formula, space group, observed, method, average volume per atom [Å³/atom]
Zr2NbN3, Cmmm, -, PET-OMat-S (machine-learned potential), 11.8
cadmium(II) selenide, "P6₃/mmc, no. 194", CdSe (P63mc): volume 28.05 Å³/atom (diffraction), PBE, 23.8
CsCl-type LiAg, -, volume 15.90 Å³/atom (diffraction), PBE, 16.0
Cs2Zn3As3, P-62m, -, PBE, 35.3
BeCo2O4, Fd-3m, -, r2SCAN, 8.1
Fe3Cr8S16, C2/m, -, r2SCAN, 17.2
CsTe₂O₆, "R3̄m, no. 166", "volume 15.51 Å³/atom (110 K, diffraction)", r2SCAN, 15.8
KAu(IO₃)₄, "C2, no. 5", -, r2SCAN, 16.3
AlB2-type TaB2, P6/mmm, volume 8.90 Å³/atom (diffraction), r2SCAN, 9.1
YbZn₂Al₂, "I4/mmm, no. 139", -, r2SCAN, 18.4
LaCoC₂, "Amm2, no. 38", -, r2SCAN, 13.6
TlAlSe3, Cc, -, HSEsol, 27.7